Simulation summary

1. BaZn$_2$Sb$_2$ in Pnma, #62, temperature: 300: Boltzmann equation in PET-MAD, on a structure that the potential relaxed and DFT didn't wave-like tunneling fraction of κ$_L$ at 300 K from the Boltzmann transport equation with a machine learning potential 14.27 %, MLIP-BTE ratio of four-phonon to total scattering for heat-conducting modes at T = 300 K 11.0 %, cutoff MFP giving half of the total lattice thermal conductivity at 300 K by the BTE with a machine-learned force field 10.9 nm, aa component of the lattice thermal conductivity tensor at 300 K (phonon Boltzmann equation, ML interatomic potential) 0.85 W/m·K, κ$_{ph}$,b (300 K, MLIP + BTE) 1.59 W/m·K, c-axis lattice thermal conductivity at 300 K from the Boltzmann transport equation with a machine-learned potential 0.89 W/m·K; vs expt.: thermal conductivity 1.6 W/(m K) (295 K, less the electrons' part, room-temperature lattice thermal conductivity), thermal conductivity 1.6 W/(m K) (polycrystal, p-type)